In experiments on Li2O (Fm-3m), the band gap is 8.0 eV.
Task: estimate the r2SCAN result for anticotunnite lithia.
Answer: r²SCAN energy gap without spin-orbit interaction 6.57 eV